PET-OMAD-S (machine-learned potential) gives PbAg2Se2 (space group No. 164) a lowest ω_opt(Γ) (< 0 if imaginary) of 54.74 cm⁻¹.

r²SCAN predicts that TiPdGe (space group No. 189) (+2.4% equibiaxial strain in (0001)) has a lowest ω_opt(Γ) (< 0 if imaginary) of 72.48 cm⁻¹.

GGA-PBEsol predicts that CdIr2Sn2 (space group No. 164) (+3% equibiaxial strain in (0001)) has a lowest ω_opt(Γ) (< 0 if imaginary) of 71.69 cm⁻¹.

r²SCAN predicts that Sb2ScAlO6 (space group R3m) (+2.25% shear strain between [1-100] and [0001]) has a lowest ω_opt(Γ) (< 0 if imaginary) of 69.66 cm⁻¹, a mean clamped-ion dielectric constant of 4.524 and a mean long-wavelength refractive index of 2.127.

r²SCAN gives ordered Cd0.25Zn0.75S0.75Te0.25 (space group No. 156) (+0.75% [1-100] uniaxial strain) a lowest ω_opt(Γ) (< 0 if imaginary) of 39.49 cm⁻¹.

GGA-PBEsol gives CsLiSe (space group No. 187) a lowest ω_opt(Γ) (< 0 if imaginary) of 74.52 cm⁻¹, a mean clamped-ion dielectric constant of 4.287 and a mean long-wavelength refractive index of 2.071.

GGA-PBEsol predicts that La2Cu2Sn (space group No. 65) has a lowest ω_opt(Γ) (< 0 if imaginary) of 72.93 cm⁻¹, an electron-phonon coupling parameter of 0.800 and an electron MFP at 300 K of 2.675 nm.

PET-OMat-S+D3(BJ) (machine-learned potential) gives AgBS2 (space group No. 122) a lowest ω_opt(Γ) (< 0 if imaginary) of 19.74 cm⁻¹.

optB88-vdW predicts that CsScCdF6 (space group No. 149) has a lowest ω_opt(Γ) (< 0 if imaginary) of 48.82 cm⁻¹.

GGA-PBEsol predicts that ordered MgSn0.5Ge0.5P2 (space group No. 82) has a lowest ω_opt(Γ) (< 0 if imaginary) of 88.89 cm⁻¹, a mean clamped-ion dielectric constant of 9.622, an average κL at 300 K of 13.14 W m-1 K-1, an in-plane (⊥ c) lattice thermal conductivity at 300 K of 12.72 W m-1 K-1, a c-axis phonon thermal conductivity κph at T = 300 K of 13.97 W m-1 K-1 and a mean phonon thermal conductivity κph at 300 K, excluding phonon-isotope scattering of 13.68 W m-1 K-1.

r²SCAN gives Ta6O (space group No. 12) (at p = 5 GPa) a lowest ω_opt(Γ) (< 0 if imaginary) of 100.2 cm⁻¹.

GGA-PBEsol predicts that Ca3Te2Se (space group Immm) has a lowest ω_opt(Γ) (< 0 if imaginary) of 71.79 cm⁻¹.

GGA-PBEsol predicts that Pb2Sn2HgS5 (space group No. 8) has a lowest ω_opt(Γ) (< 0 if imaginary) of 26.56 cm⁻¹.

HSE gives MgV2O6 (space group C2/m) a lowest ω_opt(Γ) (< 0 if imaginary) of 85.36 cm⁻¹.

PET-MAD-S 1.6+D3(BJ) (machine-learned potential) predicts that Be4Te3Se (space group Amm2) (+2% biaxial strain in the (010) plane) has a lowest ω_opt(Γ) (< 0 if imaginary) of 23.90 cm⁻¹.

r2SCAN+D3(BJ) predicts that CaMgVI6 (space group No. 149) (+2% equibiaxial strain in (0001)) has a lowest ω_opt(Γ) (< 0 if imaginary) of 45.15 cm⁻¹.

HISS predicts that MgY2Rh (space group No. 123) has a lowest ω_opt(Γ) (< 0 if imaginary) of 87.56 cm⁻¹.

SG4 predicts that NiSn (space group P63/mmc) has a lowest ω_opt(Γ) (< 0 if imaginary) of 141.6 cm⁻¹.

MACE-MPA-0 (machine-learned potential) predicts that ordered CaCd1.5Zn0.5O3 (space group No. 5) has a lowest ω_opt(Γ) (< 0 if imaginary) of 60.76 cm⁻¹.

GGA-PBEsol predicts that ordered Y3CuAl0.5In1.5 (space group No. 107) has a lowest ω_opt(Γ) (< 0 if imaginary) of 44.83 cm⁻¹.

GGA-PBEsol predicts that Cr3Si (space group No. 223) (-3.6% biaxial strain parallel to (001), zero out-of-plane strain) has a lowest ω_opt(Γ) (< 0 if imaginary) of 237.4 cm⁻¹.

GGA-PBEsol predicts that RbCa2Cl5 (space group Immm) has a lowest ω_opt(Γ) (< 0 if imaginary) of 40.52 cm⁻¹, a mean clamped-ion dielectric constant of 2.984 and a mean long-wavelength refractive index of 1.728.

r²SCAN predicts that Pt2NiGa (space group No. 123) (shear strain of +2.25% between the [001] and [100] directions) has a lowest ω_opt(Γ) (< 0 if imaginary) of 71.28 cm⁻¹.

GGA-PBEsol predicts that Y2C3N6 (space group C2/m) (+1.2% biaxial strain in the (001) plane) has a lowest ω_opt(Γ) (< 0 if imaginary) of 105.7 cm⁻¹, a mean clamped-ion dielectric constant of 4.582 and a mean long-wavelength refractive index of 2.141.

r²SCAN gives potarite (PdHg) (space group No. 123) (shear strain of +1.5% between the [100] and [001] directions) a lowest ω_opt(Γ) (< 0 if imaginary) of 114.2 cm⁻¹.

MACE-MPA-0 (machine-learned potential) predicts that Sb2Te3 (space group No. 11) has a lowest ω_opt(Γ) (< 0 if imaginary) of 27.71 cm⁻¹.

r²SCAN gives AgIn5S8 (space group No. 111) a lowest ω_opt(Γ) (< 0 if imaginary) of 38.84 cm⁻¹, an average κL at 300 K of 2.541 W m-1 K-1, an in-plane (⊥ c) lattice thermal conductivity at 300 K of 3.222 W m-1 K-1, a c-axis phonon thermal conductivity κph at T = 300 K of 1.180 W m-1 K-1 and a mean phonon thermal conductivity κph at 300 K, excluding phonon-isotope scattering of 2.549 W m-1 K-1. Measurements on AgIn5S8 (alloy, Fd-3m) find a thermal conductivity of 2.6 W/(m K) (300 K, absolute steady-state method).

GGA-PBEsol gives KTl2InBr4 (space group No. 10) (-1.6% equibiaxial strain in (100)) a lowest ω_opt(Γ) (< 0 if imaginary) of 17.89 cm⁻¹, a mean clamped-ion dielectric constant of 4.944 and a mean long-wavelength refractive index of 2.224.

rVV10 gives ordered In0.375Ga0.625Se0.625S0.375 (space group No. 156) (+0.75% equibiaxial strain in (0001)) a lowest ω_opt(Γ) (< 0 if imaginary) of 13.42 cm⁻¹.

PET-OMat-S (machine-learned potential) gives Al4PAs2Sb (space group P-4m2) a lowest ω_opt(Γ) (< 0 if imaginary) of 65.23 cm⁻¹.

r2SCAN+D4 gives Be4Se3O (space group P-43m) a lowest ω_opt(Γ) (< 0 if imaginary) of 154.8 cm⁻¹, a mean clamped-ion dielectric constant of 5.516, a mean long-wavelength refractive index of 2.349 and a signed birefringence (nε − nω) of 0.000.

PET-OMat-S (machine-learned potential) predicts that LiNbRhGa (space group No. 216) has a lowest ω_opt(Γ) (< 0 if imaginary) of 186.4 cm⁻¹.